Computed values

hexagonal Mg14FeZn in P-6m2 was studied in r2SCAN, where its electrons outside the atoms per formula unit equals 1.58.
Within r2SCAN, tetragonal ZnGa5Bi in P4/mmm is found to have an interband ε2 (0.5 eV) of 186, an interband ε2 (0.75 eV) of 121, an interband ε2 (1 eV) of 87, an interband ε2 (1.25 eV) of 68, an interband ε2 (1.5 eV) of 50 and an interband ε2 (2 eV) of 21.
monoclinic FeRh4IrPt2 in P2/m was studied in r2SCAN, where its electrons per atom (filled shells, Pt 5d) equals 8.9 and its band centre from the Fermi level (filled shells, Pt 5d) equals -3.73 eV.
Ni6PdPt12 in R-3 was studied in r2SCAN, where its states at Fermi level with spin-orbit coupling equals 1.16 per eV per atom.
trigonal ordered Cd0.5Hg0.5S0.5Se0.5 in P3m1 was studied in Stillinger-Weber (force field) (remark: without LO-TO splitting), where its top optical phonon equals 357 cm⁻¹.
Within r2SCAN, the (101) surface of Nd2Ni2Al in Immm (ending in half a plane of Al over Nd) is found to have an outer atoms move out from slab middle (Al) of -0.34 Å.
Within r²SCAN+rVV10 with HSE06 band edges, an As vacancy in luzonite-type In0.25Ga0.75As (in the growth that favours it most) is found to have a formation energy with Fermi level in mid gap of 2.42 eV.
Within rVV10, trigonal TiNbNi2Zn2 in P-3m1 (at 10 GPa) is found to have a density of states within about 0.2 eV of the Fermi level of 0.439 states/eV per atom.
Within r2SCAN, Ti3Pt7 in C2/m is found to have a states at the Fermi level of 0.42 per eV per atom.
In experiments on C3H7NO2 (P-1), the formation enthalpy is -517.1 kJ/mol, or -0.4123 eV/atom. Within r2SCAN, triclinic C3H7NO2 in P-1 (remark: doubtful: it includes the strain energy of another functional's geometry) is found to have an energy of formation of -0.52 eV per atom.
Within r2SCAN, orthorhombic Sc4AuGeO in Cmcm is found to have a unscreened plasma energy of free electrons of 1.81 eV, a least unscreened plasma energy over polarisations of 1.19 eV, a lowest plasmon of 13.89 eV, a sunlight absorbed by an opaque piece of 49 %, a daylight through a 10 nm film of 31 % and a width of hyperbolic range of 0.00 eV.
Within LDA, orthorhombic Hf4N3O in Cmmm is found to have an energy of formation of -2.35 eV per atom.
monoclinic BaAu2Sn2 in P21/m was studied in optB86b-vdW (remark: doubtful: it includes the strain energy of another functional's geometry), where its energy of formation equals -0.64 eV per atom.
Measurements on BeSe (F-43m) find a band gap of 4.2 eV. zinc-blende beryllium selenide was studied in PBE0-1/3, where its calculated band gap equals 4.70 eV.
Within r²SCAN+rVV10, BaPbSn2Se4 in P2/m is found to have a hole mass (at 4° from [10−1]) of 0.14 m_e and a hole mass (across that direction) of 0.13 m_e.
trigonal PdTe2 (palladium ditelluride) in P-3m1 was studied in rev-vdW-DF2, where its lowest optical phonon at the zone centre (negative if imaginary) equals 79.12 cm⁻¹.
Within mBJ, rhombohedral Na4AgI5 in R-3m is found to have a calculated band gap of 4.09 eV.
Within HSE06, Cs2U(BO3)2 in R-3m is found to have a calculated least direct gap of 3.12 eV.
cubic AlV4Te8 in F-43m was studied in r²SCAN+rVV10, where its net moment equals 0.54 μB per atom.
cubic MgZrNi4 in F-43m was studied in r2SCAN, where its plasma frequency equals 2.68 eV, its rms Fermi velocity equals 2.85 ×10⁵ m/s and its resistivity times mean free path equals 20.8 ×10⁻¹⁶ Ω m².
rhombohedral ordered Ba0.5Sr0.5CrO4 in R-3 was studied in r2SCAN, where its mean Bader basin volume (Ba) equals 23.6 Å³, its mean Bader basin volume (Sr) equals 17.6 Å³, its mean Bader basin volume (Cr) equals 7.1 Å³ and its mean Bader basin volume (O) equals 16.0 Å³.
orthorhombic Sc3CuS(001) in Cmcm (half a layer of ScCu termination above Sc) was studied in r2SCAN, where its tensile surface stress averaged over directions equals 0.0 N/m.
Within r²SCAN with spin–orbit coupling, triclinic Y6PdBr10 in P-1 (remark: The undoped crystal's own electrons and holes change the coefficient by 10 μV/K or more up to 10¹⁹ per cm³ at 600 K and up to 10²⁰ at 900 K, and the second set's often at heavier doping and lower temperature too. Those values, of which some even have their sign reversed, hang on the gap, and on giving electrons and holes the same relaxation time. r2SCAN usually makes a gap too narrow. HSE06 gives these bands a gap of 0.72 eV) is found to have a undoped Seebeck coefficient (third, 300 K) of -251 μV/K, a undoped Seebeck coefficient (third, 600 K) of -264 μV/K and a undoped Seebeck coefficient (third, 900 K) of -224 μV/K.
Within r²SCAN+rVV10, Nb2NiTe2Se4 in C2/m is found to have a states at the Fermi level per eV per atom of its element (Ni 3d) of 0.25, a states at the Fermi level per eV per atom of its element (Nb 4d) of 0.49, a states at the Fermi level per eV per atom of its element (Te 5s) of 0.003, a states at the Fermi level per eV per atom of its element (Te 5p) of 0.14 and a states at the Fermi level per eV per atom of its element (Se 4p) of 0.14.
Within r²SCAN+U, monoclinic Cr2F5 (chromium(II,III) fluoride) in C2/c is found to have a density of 3.70 g/cm³ and an energy above competing phases of 10 meV/atom.
AuNb2Se6 in C2/m was studied in r²SCAN+rVV10, where its energy of formation equals -0.69 eV per atom.
Within LDA, trigonal ScAgS2 in P3m1 is found to have a calculated band gap of 1.21 eV.
Free holes in trigonal CoTaTe2 in P3m1 was studied in HSE06 with spin–orbit coupling, where its Seebeck coefficient at 900 K (doping 1e+18 per cm³) equals 141 μV/K, its Seebeck coefficient at 900 K (doping 1e+19 per cm³) equals 352 μV/K, its Seebeck coefficient at 900 K (doping 1e+20 per cm³) equals 265 μV/K and its Seebeck coefficient at 900 K (doping 1e+21 per cm³) equals 93 μV/K.
tetragonal ordered Zr0.25Ti0.75Cu in P4mm (on the lattice of ZrTi3Au4) was studied in HSE06, where its density of states within about 0.2 eV of the Fermi level equals 0.531 states/eV per atom.
Within r2SCAN, Ir-193 Moessbauer spectrometry of tetragonal Ti2FeNiIr2Al2 in P-4m2 is found to have a mean isomer shift against Ir metal of 1.29 mm/s.
Within r2SCAN, monoclinic Sm2HgO4 in C2/m is found to have an energy of formation of -2.83 eV per atom.
Within r2SCAN, monoclinic BaBeNpS4 in P21/m is found to have an energy of formation of -1.83 eV per atom.